DFT-r2SCAN predicts that Heusler BiPd2Y has a V/N of 20.5 Å³ per atom. DFT-r2SCAN predicts that S8Ta3W (P63/mmc, No. 194) has a V/N of 20.0 Å³ per atom. r2SCAN+rVV10 predicts that Cl5Fe3HO (Cm, No. 8) has a V/N of 18.0 Å³ per atom. RPBE predicts that cubic CaF3Na has a V/N of 18.0 Å³ per atom. In experiments on CO2 (Pa-3), the volume is 14.82 Å³/atom (150 K, diffraction). DFT-PBEsol gives alpha-cristobalite-like carbon dioxide a V/N of 7.6 Å³ per atom. r2SCAN+rVV10 gives K3NbO7W (Cmc21, No. 36) a V/N of 14.0 Å³ per atom. Experiment gives TiH2 (I4/mmm) at ambient pressure a volume of 7.25 Å³/atom (diffraction). DFT (LDA) gives epsilon-TiH2 (I4/mmm) (at 12 GPa) a V/N of 6.4 Å³ per atom. DFT-HSE06 gives Li2Y2CdTe5 (P3m1) a V/N of 31.2 Å³ per atom. DFT-PBEsol predicts that BClCs2F4 (I4/mcm, No. 140) has a V/N of 22.7 Å³ per atom. DFT-r2SCAN predicts that N3ScTi2 (P-3m1, No. 164) has a V/N of 10.0 Å³ per atom. PET-OMAD-S (machine-learned potential) predicts that ordered BaSe0.75S0.25 (Pm-3m, No. 221) has a V/N of 34.5 Å³ per atom. In experiments on unstrained ScGa3 (Pm-3m), the volume is 17.17 Å³/atom (diffraction). DFT-r2SCAN gives L12 ScGa3 (Pm-3m) (-2.25% biaxial strain in the (111) plane) a V/N of 16.5 Å³ per atom. DFT-r2SCAN gives Ag2NiCl6 (C2/m) a V/N of 21.6 Å³ per atom. In the lab, AgGaSe2 (I-42d) shows a volume of 24.42 Å³/atom (diffraction). DFT (LDA) predicts that chalcopyrite AGSe has a V/N of 23.6 Å³ per atom. DFT-r2SCAN predicts that Ge2PPd6 (P-62m, No. 189) has a V/N of 14.7 Å³ per atom. PET-OMat-S (machine-learned potential) predicts that Cl6Cs2NaSb double perovskite has a V/N of 32.9 Å³ per atom.